Calculated properties

CdO in I4/m by PET-OMat-S (machine-learned potential) (remark: without LO-TO splitting) -> highest Γ-point phonon frequency 511 cm⁻¹; vs lab value: CdO (rocksalt, Fm-3m): highest zone-centre phonon = 262 cm⁻¹ (infrared measurements)